{"compound": "In8As7P", "space_group": "No. 216", "method": "r2SCAN+rVV10", "volume at 300 K [Å³/atom]": 27.93, "density at 300 K [g/cm³]": 5.48, "static bulk modulus [GPa]": 61, "bulk modulus at 0 K [GPa]": 60, "bulk modulus at 300 K [GPa]": 60, "heat capacity at constant pressure at 300 K [J/(mol K)]": 379}
{"compound": "YRh4B4", "space_group": "P42/nmc", "method": "DFT-r2SCAN", "volume at 300 K [Å³/atom]": 11.74, "density at 300 K [g/cm³]": 8.55, "static bulk modulus [GPa]": 243, "bulk modulus at 0 K [GPa]": 237, "bulk modulus at 300 K [GPa]": 233, "heat capacity at constant pressure at 300 K [J/(mol K)]": 191.7, "experimental value": "volume = 11.59 Å³/atom (diffraction)"}